## CuPC2O6 (Pbca, Z = 8, diffraction)
Measured results
cell volume V: 999.1 Å³

## UAl3 (AuCu3 type, Pm-3m, 4 atoms per cell, made by interdiffusion of Al into U)
Measured results
cell volume V: 77.64 Å³

## C10H12F6FeN4O6S2 (P-1, 41 atoms per cell, 173 K, diffraction)
Measured results
cell volume V: 503.1 Å³

## NaH (Fm-3m, 8 atoms per cell, 298 K, synchrotron powder diffraction)
Measured results
cell volume V: 116.4 Å³

## UCo2 (MgCu2 type, Fd-3m, Z = 8)
Measured results
cell volume V: 341.5 Å³

## NdScSi (I4/mmm, 12 atoms per cell, single crystal, single-crystal X-ray diffraction)
Measured results
cell volume V: 289 Å³

## K3Ta2AsS11 (Cc, 68 atoms per cell, 100 K, diffraction)
Measured results
cell volume V: 1647 Å³

## CsC4O3N2H4Br (P21/c, 60 atoms per cell, 293 K, diffraction)
Measured results
cell volume V: 863.3 Å³

## Rb2S (C1 (fluorite type), Fm-3m, 12 atoms per cell)
Measured results
cell volume V: 451.2 Å³

## CdTiO3 (ilmenite, R-3, hexagonal axes, 30 atoms per cell, powder)
Measured results
cell volume V: 351.6 Å³

## NaCrSe2 (F5_1 type, R-3m, hexagonal axes, 12 atoms per cell)
Measured results
cell volume V: 241.9 Å³

## SnH16Cl4O8 (C2/c, Z = 4, 200 K, diffraction)
Measured results
cell volume V: 1385 Å³